r2SCAN run on PdB (#164) finished: entropy at 298.15 K = 41.86 J/(mol K)
r2SCAN run on Fe4La11Ge6 (#12) finished: energy above hull = 85 meV/atom, cohesive energy = 4.63 eV/atom, states at Fermi level = 0.43 per eV per atom, unenhanced Sommerfeld coefficient = 21.4 mJ/(mol K²), density = 6.39 g/cm³
r2SCAN run on Ca8RhPt2 (Cm) finished: energy above hull = 85 meV/atom, cohesive energy = 3.54 eV/atom, states at Fermi level = 0.43 per eV per atom, unenhanced Sommerfeld coefficient = 11.2 mJ/(mol K²), density = 4.14 g/cm³, formation energy with spin-orbit coupling = -0.476 eV/atom
r2SCAN run on ordered Mg0.1875Zn0.8125 (#38) finished: energy above hull = 113 meV/atom, cohesive energy = 1.50 eV/atom, states at Fermi level = 0.30 per eV per atom, unenhanced Sommerfeld coefficient = 0.70 mJ/(mol K²), density = 6.21 g/cm³
PET-OMAD-S (machine-learned potential) run on AuSbO4 (#15) finished: lowest optical phonon at the zone centre (negative if imaginary) = 88.86 cm⁻¹, mean linear thermal expansion coefficient at 300 K = 8.719 10⁻⁶/K, mean Grüneisen parameter at 300 K = 0.482, heat capacity at constant pressure at 300 K = 113.70 J/(mol K), entropy at 298.15 K = 126.60 J/(mol K)
PBEsol+DMFT run on Ru2TbP2 (#139) finished: electronic heat capacity coefficient γ = 4.300 mJ/(mol K²)
r2SCAN run on PdRhNi (#8) finished: energy above hull = 49 meV/atom, cohesive energy = 4.69 eV/atom, states at Fermi level = 1.04 per eV per atom, unenhanced Sommerfeld coefficient = 7.32 mJ/(mol K²), density = 11.17 g/cm³
r²SCAN+rVV10, harmonic run on Ag3Te2 (P-421m) finished: top of the phonon spectrum by r2SCAN = 159 cm⁻¹, vibrational entropy at 298 K by r2SCAN = 239.0 J/(mol K), most imaginary phonon (negative, or 0 if there is none) by r2SCAN = 0 cm⁻¹, root-mean-square displacement of Ag along one axis at 0 K by r2SCAN = 0.0474 Å, mean frequency of Ag's vibrations by r2SCAN = 90 cm⁻¹, mean force constant of Ag by r2SCAN = 61 N/m
r2SCAN run on CaAg2Se2 (P-3m1) finished: vibrational entropy (50 K) = 40.5 J/(mol K), vibrational entropy (100 K) = 97.0 J/(mol K), vibrational entropy (200 K) = 173.0 J/(mol K), vibrational entropy (298 K) = 220.5 J/(mol K), vibrational entropy (600 K) = 306.5 J/(mol K), vibrational entropy (1000 K) = 370.0 J/(mol K)
r²SCAN+U run on MoGaMgO4 (#74) finished: isochoric heat capacity (50 K) = 10.5 J/(mol K), isochoric heat capacity (100 K) = 41.3 J/(mol K), isochoric heat capacity (200 K) = 97.3 J/(mol K), isochoric heat capacity (298 K) = 129.5 J/(mol K), isochoric heat capacity (600 K) = 161.0 J/(mol K), isochoric heat capacity (1000 K) = 169.4 J/(mol K)
r2SCAN run on Mn2Ba2As2O (#12) finished: isochoric heat capacity (50 K) = 60.2 J/(mol K), isochoric heat capacity (100 K) = 116.2 J/(mol K), isochoric heat capacity (200 K) = 153.3 J/(mol K), isochoric heat capacity (298 K) = 163.8 J/(mol K), isochoric heat capacity (600 K) = 171.5 J/(mol K), isochoric heat capacity (1000 K) = 173.6 J/(mol K)
r²SCAN+rVV10 run on amorphous Ti78Hf22 oxide (remark: a learned potential made the glass) finished: vibrational entropy at 300 K = 2.10 k_B per atom, zero-point energy = 73.6 meV/atom
PBEsol+DMFT run on ordered Ta1.5Nb0.5VN3 (#174) finished: electronic heat capacity coefficient γ = 3.672 mJ/(mol K²)
PBEsol+DMFT run on ordered W0.5Mo0.5Co4Al (#156) finished: electronic heat capacity coefficient γ = 28.836 mJ/(mol K²)
r2SCAN run on AgCuY2 (#38) finished: energy above hull = 40 meV/atom, cohesive energy = 3.99 eV/atom, states at Fermi level = 0.86 per eV per atom, unenhanced Sommerfeld coefficient = 8.12 mJ/(mol K²), density = 6.25 g/cm³
r2SCAN run on Zn5AuCo (#123) finished: energy above hull = 79 meV/atom, cohesive energy = 2.27 eV/atom, states at Fermi level = 0.36 per eV per atom, unenhanced Sommerfeld coefficient = 6.02 mJ/(mol K²), density = 9.39 g/cm³, formation energy with spin-orbit coupling = -0.058 eV/atom
r2SCAN run on SnCN2 (P63/mmc) finished: energy above hull = 277 meV/atom, cohesive energy = 4.84 eV/atom, states at Fermi level = 0.02 per eV per atom, unenhanced Sommerfeld coefficient = 0.24 mJ/(mol K²), density = 4.01 g/cm³, formation energy with spin-orbit coupling = 0.277 eV/atom
r2SCAN run on Hf6CrAs2 (P-62m) finished: energy above hull = 89 meV/atom, cohesive energy = 5.82 eV/atom, states at Fermi level = 0.54 per eV per atom, unenhanced Sommerfeld coefficient = 11.52 mJ/(mol K²), density = 12.28 g/cm³, formation energy with spin-orbit coupling = -0.553 eV/atom
r2SCAN run on Ta2Se (#129) finished: superconducting gap = 1.5 meV, gap spread = 54 %, London penetration depth = 100 nm, coherence length = 18 nm, Sommerfeld coefficient with phonon enhancement = 12 mJ/(K² mol of formula units), states of both spins at Fermi level = 0.78 per eV per atom [lab value: Sommerfeld coefficient = 12.39 mJ/(mol K²) (from the low-temperature heat capacity, on a polycrystal)]
r2SCAN run on GaRhMgSc (#216) finished: energy above hull = 114 meV/atom, cohesive energy = 4.12 eV/atom, states at Fermi level = 0.48 per eV per atom, unenhanced Sommerfeld coefficient = 4.48 mJ/(mol K²), density = 6.00 g/cm³
r2SCAN run on AlTi3C2 (#194) finished: electron phonon coupling lambda = 0.19, three lowest branches share of lambda = 14 %, superconducting temperature = 0.00 K, superconducting temperature anisotropic = 0.00 K, Sommerfeld coefficient with phonon enhancement = 5.1 mJ/(K² mol of formula units), states of both spins at Fermi level = 0.30 per eV per atom [lab value: Sommerfeld coefficient = 4.5 mJ/(mol K²) (MAX phase, low-temperature heat capacity)]
r2SCAN run on YPtSn (P-62m) finished: isochoric heat capacity (50 K) = 32.1 J/(mol K), isochoric heat capacity (100 K) = 57.9 J/(mol K), isochoric heat capacity (200 K) = 69.9 J/(mol K), isochoric heat capacity (298 K) = 72.6 J/(mol K), isochoric heat capacity (600 K) = 74.1 J/(mol K), isochoric heat capacity (1000 K) = 74.7 J/(mol K)
PBEsol+DMFT run on Al2Co2Ti (#160), -1% uniaxial strain along [0001] finished: electronic heat capacity coefficient γ = 24.645 mJ/(mol K²)
r2SCAN run on SrAg2Al2 (I4/mmm) finished: energy above hull = 49 meV/atom, cohesive energy = 3.19 eV/atom, states at Fermi level = 0.47 per eV per atom, unenhanced Sommerfeld coefficient = 5.50 mJ/(mol K²), density = 5.37 g/cm³